Compound & Symmetry & Case & Theory & Result & experiment \\
\hline
RhCdIn & #74 & - & BEEF-vdW & electronic density of states near the Fermi level (within about 0.4 eV) 0.377 states/eV per atom; maximum zone-centre phonon frequency ω$_{max}$ of the modelled cell 213.9 1/cm & - \\
YHf$_2$Ni$_9$ & #12 & neutral nickel-site vacancy (V$_\text{Ni}$) (site 2 of 3), 36-atom cell & r²SCAN+rVV10 & electronic density of states near the Fermi level (within about 0.4 eV) 0.906 states/eV per atom & - \\
Ru2NiCuAl2 & P4mm & neutral Ni-on-Al antisite (8-fold site), 24-atom cell & r2SCAN & electronic density of states near the Fermi level (within about 0.4 eV) 0.841 states/eV per atom & - \\
VB & Pnma & - & SCAN+rVV10 & electronic density of states near the Fermi level (within about 0.4 eV) 0.277 states/eV per atom & - \\
KCr4O8 & I4/m & Fe substituting for Cr, 25% Fe & OFR2 & electronic density of states near the Fermi level (within about 0.4 eV) 0.329 states/eV per atom; spin polarization around the Fermi energy 50.69 %; total magnetic moment per cell 8.997 Bohr magnetons; max. atomic spin moment m$_s$ 2.377 Bohr magnetons & - \\
RhPt$_2$Zn$_4$ & #139 & aluminum dopant on a zinc site (Al$_\text{Zn}$), 25% Al & vdW-DF3-opt1 & electronic density of states near the Fermi level (within about 0.4 eV) 0.259 states/eV per atom & - \\
Ca$_2$MgGa$_7$ & #115 & - & mBEEF & electronic density of states near the Fermi level (within about 0.4 eV) 0.244 states/eV per atom & - \\
rhombohedral LaFeO$_3$ & #167 & - & r2SCAN & electronic density of states near the Fermi level (within about 0.4 eV) 0.186 states/eV per atom; spin polarization around the Fermi energy -29.73 %; max. atomic spin moment m$_s$ 4.044 Bohr magnetons & LaFeO3 (orthorhombic perovskite, Pnma): ordered moment = 4.6 μB (for Fe) \\
ZrRh6Ge4 & P-6m2 & neutral Rh-on-Ge antisite (9-fold site), 33-atom cell & r2SCAN & electronic density of states near the Fermi level (within about 0.4 eV) 0.616 states/eV per atom & - \\
B2 CoGa & Pm-3m & Sn substituting for Ga, 1 in 16 & r2SCAN & electronic density of states near the Fermi level (within about 0.4 eV) 0.476 states/eV per atom; spin polarization around the Fermi energy 24.28 %; total magnetic moment per cell 6.961 Bohr magnetons; max. atomic spin moment m$_s$ 0.721 Bohr magnetons & - \\
Ca$_3$AlO & #221 & - & r2SCAN & electronic density of states near the Fermi level (within about 0.4 eV) 0.520 states/eV per atom & - \\
TiTaCo3Cu & R3m & Hf substituting for Ti, 1 in 4 & optB88-vdW & electronic density of states near the Fermi level (within about 0.4 eV) 1.308 states/eV per atom & - \\
SnPt$_3$Te$_8$ & #164 & - & r²SCAN+D3(BJ) & electronic density of states near the Fermi level (within about 0.4 eV) 0.358 states/eV per atom & - \\
Mg$_6$LaIn$_2$ & #123 & - & BLYP & electronic density of states near the Fermi level (within about 0.4 eV) 0.478 states/eV per atom & - \\
TaVIr2 & P4/mmm & 3 + 3 superlattice & vdW-DF-C09 & electronic density of states near the Fermi level (within about 0.4 eV) 0.945 states/eV per atom & - \\
TiSi$_5$Mo$_2$Ru$_4$ & #139 & - & PBEsol & electronic density of states near the Fermi level (within about 0.4 eV) 0.504 states/eV per atom & - \\